| compound | space group | expt. | method | remark | result |
|---|---|---|---|---|---|
| AgZrTeO₆ | C2/c | - | HSE06 | - | computed lowest direct bandgap 2.04 eV; computed Eg (with SOC) 1.94 eV |
| RbLiZrF₆ | P3̄1c | - | HSE06 | - | computed lowest direct bandgap 9.39 eV; computed Eg (with SOC) 9.35 eV |
| Rb₃Cd₇TlIn₃Sb₁₃ | Cm | - | HSE06 | - | computed lowest direct bandgap 0.88 eV |
| Ca₂MnGaS₅ | Cmc2₁ | - | r²SCAN | - | computed lowest direct bandgap 0.21 eV |
| wolframite-type FeVO4 | P2/c | FeVO4 (P-1): optical gap = 2.1 eV; FeVO4 (phase I, P-1): band gap = 2.1 eV | GW (G₀W₀@r2SCAN) | - | computed lowest direct bandgap 2.24 eV; computed Eg (with SOC) 2.14 eV; QP renormalization factor Z_VBM 0.70; QP weight at the CBM 0.64 |
| Hg₃Cd₅As₄Br₄ | P2/m | - | HSE06 | - | computed lowest direct bandgap 1.74 eV |
| PbVO₃Cl | Pnma | band gap = 2.25 eV (powder, diffuse reflectance) | HSE06 | - | computed lowest direct bandgap 3.55 eV |
| Tl2W3MoO12 | C2/m | - | r2SCAN+U | - | computed lowest direct bandgap 1.30 eV; computed Eg (with SOC) 0.87 eV |
| BaAgF₆ | P1̄ | - | HSE06 | - | computed lowest direct bandgap 2.26 eV |
| CaZrRuO₆ | P3̄1c | - | HSE06 | - | computed lowest direct bandgap 0.57 eV |
| beta-C₂H₂CaO₄ | - | - | r2SCAN+rVV10 | - | computed lowest direct bandgap 5.22 eV |
| SrTa₄O₁₁ | P6₃22 | - | HSE06 | - | computed lowest direct bandgap 5.24 eV; computed Eg (with SOC) 4.91 eV |
| Ca₃Al₂O₆ | I4/mmm | - | HSE06 | - | computed lowest direct bandgap 4.40 eV |
| C₁₈H₂₀N₄O₄ | P1 | - | HSE06 | - | computed lowest direct bandgap 3.10 eV; computed Eg (with SOC) 2.94 eV |
| Dy₃LuO₆ | Ia3̄ | - | HSE06 | 4f levels left out | computed lowest direct bandgap 5.34 eV; computed Eg (with SOC) 5.27 eV |
| Tl2GeTe5 | P4/mbm | band gap = 0.17 eV (Seebeck curve shape) | HSE06 | - | computed lowest direct bandgap 0.19 eV |
| Zn₂VO(PO₄)₂ | I4cm | - | HSE06 | - | computed lowest direct bandgap 4.75 eV |
| Cs₄GaCl₅ | I4 | - | HSE06 | - | computed lowest direct bandgap 4.84 eV; computed Eg (with SOC) 4.79 eV |
| K₂Li₂ThTe₄ | C2/m | - | HSE06 | - | computed lowest direct bandgap 2.00 eV; computed Eg (with SOC) 1.80 eV; computed lowest direct bandgap including spin-orbit interaction 1.80 eV |
| Cs2AsTe3 | P21/c | - | r2SCAN+rVV10 | - | computed lowest direct bandgap 1.12 eV; computed Eg (with SOC) 0.99 eV |
| CsAg₂NbSe₄ | Ama2 | - | HSE06 | - | computed lowest direct bandgap 2.40 eV |
| Ag₂HgSiSe₂S₂ | C2 | - | HSE06 | - | computed lowest direct bandgap 1.42 eV; computed Eg (with SOC) 1.24 eV; computed lowest direct bandgap including spin-orbit interaction 1.37 eV |
| BaPd(NO₂)₄·H₂O | P2₁/c | - | HSE06 | - | computed lowest direct bandgap 3.87 eV; computed Eg (with SOC) 3.84 eV |
| Ce2NiPuS5 | Cmc21 | - | HSE06 | - | computed lowest direct bandgap 0.29 eV |
| Ag₂S | Cmcm | Ag2S (P21/c): band gap = 1.0 eV (300 K), band gap = 1.1 eV (approximate value) | HSE06 | - | computed lowest direct bandgap 2.26 eV; computed Eg (with SOC) 2.08 eV |
| GaBF₄ | I4̄2m | - | HSE06 | - | computed lowest direct bandgap 6.23 eV; computed Eg (with SOC) 6.04 eV |
| C16H13N3S | P-1 | - | HSE06 | - | computed lowest direct bandgap 3.10 eV; computed Eg (with SOC) 3.09 eV |
| Na₆Hf₂O₇ | P1̄ | - | HSE06 | - | computed lowest direct bandgap 4.53 eV; computed Eg (with SOC) 4.50 eV; computed lowest direct bandgap including spin-orbit interaction 4.52 eV |
| GdSF | P4/nmm | band gap = 2.53 eV (optical absorption edge) | HSE06 | - | computed lowest direct bandgap 2.24 eV |
| β-Tl₄CrI₆ | - | - | r2SCAN+U+rVV10 | - | computed lowest direct bandgap 1.22 eV; computed Eg (with SOC) 1.18 eV |
| Cs2Au2TiTe4 | C222 | - | HSE06 | - | computed lowest direct bandgap 1.89 eV; computed Eg (with SOC) 1.31 eV; computed lowest direct bandgap including spin-orbit interaction 1.88 eV |
| Pb₃Ga₃Ge₂SbO₁₄ | P321 | - | HSE06 | - | computed lowest direct bandgap 4.07 eV; computed Eg (with SOC) 3.63 eV; computed lowest direct bandgap including spin-orbit interaction 3.83 eV |